Within HSE06, Tl2FeSe2O6 [C2/m, No. 12] is found to have a calculated band gap of 1.66 eV.

Within HSE06, BiBaTeO6 [P312, No. 149] is found to have a calculated band gap of 0.27 eV.

La2SeO5 [Aem2, No. 39] was studied in HSE06+D3(BJ), where its calculated band gap equals 4.97 eV.

Within HSE06, a disordered solid solution of GaTe1−xSex (x = 0.25) [P63/mmc, No. 194] is found to have a calculated band gap of 1.15 eV.

Sr5PoSe4 [I4/m, No. 87] was studied in HSE06, where its calculated band gap equals 2.78 eV.

SnBaO2 [Pmmn, No. 59] was studied in DD-r²SCANH, where its calculated band gap equals 2.80 eV.

orthorhombic beryllium silicon nitride(010) [Pna21, No. 33] (film thickness 5.7 Å) was studied in HSE12s, where its calculated band gap equals 5.54 eV.

Within HISS, carbon dioxide [P42/mnm, No. 136] (under an applied pressure of 4 GPa) is found to have a calculated band gap of 9.56 eV.

Ga2ZnGeN4 [Pmn21, No. 31] was studied in DD-r²SCANH with spin-orbit coupling, where its calculated band gap equals 3.74 eV. In experiments on Ga2ZnGeN4 (alloy, P63mc), the band gap is 3.02 eV.

Within r2SCAN, silver(I) molybdate [Fddd, No. 70] is found to have a calculated band gap of 1.93 eV. In the lab, Ag2MoO4 (Fd-3m) shows an optical gap of 3.38 eV (the highest of five samples, the lowest being 3.30 eV, at an unstated temperature, by diffuse reflectance, on a powder).

Within PBEsol, AlAuCaSr(110) [Amm2, No. 38] (film thickness 10.9 Å) is found to have a calculated band gap of 0.00 eV.

magnesium niobate [P-31m, No. 162] was studied in r²SCAN+rVV10, where its calculated band gap equals 3.19 eV. As measured, MgNb2O6 (Pbcn) has an optical gap of 4.2 eV (single crystal, 15 K, optical absorption edge).

YIn2Sc2N5 [R3m, No. 160] was studied in HSE06, where its calculated band gap equals 2.26 eV.

chalcopyrite silver gallium telluride was studied in CAM-B3LYP, where its calculated band gap equals 3.45 eV. As measured, AgGaTe2 (I-42d) has a band gap of 1.32 eV (chalcopyrite, 300 K).

MnBrCl [Pmmn, No. 59] was studied in HSE06, where its calculated band gap equals 4.96 eV.

LiBC4O8 [Pnma] was studied in HSE06, where its calculated band gap equals 5.27 eV.

Within HSE06, ZnMgRbF6 [Imma, No. 74] is found to have a calculated band gap of 0.41 eV.

VBaSbO6 [P312, No. 149] (at the lattice parameters of BaTaSbO6) was studied in WC, where its calculated band gap equals 1.40 eV.

Within LDA, Pt5CuSi [P4/mmm] is found to have a calculated band gap of 0.00 eV.

Within HSE06, IrLaNa2O6 [P21/c, No. 14] is found to have a calculated band gap of 1.16 eV.

Rb2KNi2F7 [I4/mmm] was studied in HSE06, where its calculated band gap equals 6.26 eV.

Within r2SCAN, Fe4Ge3 [P-4m2, No. 115] is found to have a calculated band gap of 0.00 eV.

C5H13O3P [P21/c, No. 14] (under an applied pressure of 1 GPa) was studied in HSE06+D3, where its calculated band gap equals 6.93 eV.

Within HSE06, HgBiN [P-1, No. 2] is found to have a calculated band gap of 0.00 eV.